Calculated properties

When 1T-SnS₂ (temperature: 600, bands: hse06, carriers: holes, doping: 19) is calculated with phonons at Γ and the response to a field (r2SCAN+rVV10), the static dielectric constant used in AMSET is 13.2 and the effective POP energy is 39 meV. We ran r2SCAN on Li₂(OH)Cl in Pnma, #62 and found that its K/μ is 2.36, its longitudinal sound velocity is 4.97 km s⁻¹, its shear sound velocity is 2.59 km s⁻¹, its Debye-averaged speed of sound is 2.89 km s⁻¹, its Debye temperature is 352 K and its minimum lattice thermal conductivity is 0.94 W m⁻¹ K⁻¹. We ran r2SCAN shifted to the HSE06 gap on K₂PtNp₃O₁₂ in R3̄m, #166 and found that its theoretical absorption onset energy minus bandgap is 0.40 eV, its threshold energy for direct absorption of 10 per micrometer is 3.57 eV, its direct absorption coefficient at 589 nm is 0.00 per μm and its limiting efficiency of a 0.5-micrometre-thick solar cell based on the direct absorption spectrum is 4.5 %. When Tl3Ag(SeO4)2 in P-3m1 is calculated with r2SCAN, the hole effective mass m_h* in the (001) plane is 9.9 mₑ and the hole effective mass along c is 4.5 mₑ. We ran r2SCAN on Ti₅Ag in Cmmm, #65 and found that its average partial charge on silver by Bader partitioning is -1.88 e. When Li₄In₂Al₂Se₃S₅ in P1, #1 is calculated with r2SCAN, the average electron effective mass is 0.36 mₑ. We ran PBEsol + SOC on La₃SnO in Pm3̄m, #221 and found that its superconducting gap parameter Δ is 0.34 meV, its relative variation of the superconducting energy gap Δ is 34 %, its London magnetic penetration depth is 53 nm, its coherence length ξ is 190 nm, its electronic heat capacity coefficient renormalised by electron-phonon coupling is 17 mJ/(K² mol of formula units) and its density of states at the Fermi level for both spins is 0.89 per eV per atom. We ran r2SCAN on Y₄HfIr₅ in P4/mmm, #123 and found that its elastic constant C11 is 206 GPa, its elastic constant C12 is 116 GPa, its elastic constant C13 is 122 GPa, its elastic constant C33 is 231 GPa, its elastic constant C44 is 60.4 GPa and its elastic constant C66 is 57.0 GPa. We ran r2SCAN on Ba₃ZrSn₂O₉ in P3̄m1, #164 (300 K) and found that its frequency at which the normalised accumulated lattice thermal conductivity for 100 nm crystallites reaches 50% is 132 1/cm and its frequency at which the normalised accumulated lattice thermal conductivity for 100 nm crystallites reaches 90% is 290 1/cm. We ran r2SCAN+rVV10 on salesite Cu(IO₃)(OH) and found that its shear modulus is 22.0 GPa, its E is 54.8 GPa, its Poisson coefficient is 0.24, its ρ is 5.13 g cm⁻³, its bulk modulus of elasticity is 30.7 GPa and its universal anisotropy is 2.0. When it is measured, the density is 4.9 g/cm³ (salesite, single crystal, calculated from X-ray cell). When a (201̄)-oriented surface of Sb₂AsS₂ in C2/m, #12 is calculated with r2SCAN+D4, the surface energy per unit area is 0.2 J/m^2. We ran PET-OMat-S+D3(BJ) (machine-learned potential) on HfS₂ in R3̄m, #166 (at p = 0.5 GPa) and found that its minimum optical phonon frequency ω_min at the Γ point (imaginary modes negative) is 144.8 1/cm. When Y₄PtAsS₂ in P2/m, #10 is calculated with r2SCAN, the atomic volume is 23 Å^3/atom. We ran r2SCAN on SrBOF3 in P21/c (at 300 K) and found that its frequency at which the normalised accumulated lattice thermal conductivity for 100 nm crystallites reaches 50% is 105 1/cm and its frequency at which the normalised accumulated lattice thermal conductivity for 100 nm crystallites reaches 90% is 537 1/cm. We ran HSE06 on SrAl₂O₄ in P2₁, #4 and found that its theoretical energy band gap is 6.0 eV. In the lab, it shows an optical gap of 6.5 eV (onset of fundamental absorption in VUV spectra). When Ag2Sc2S3Se in C2 (-2% biaxial strain in the (001) plane) is calculated with PBEsol, the atomic volume is 24 Å^3/atom.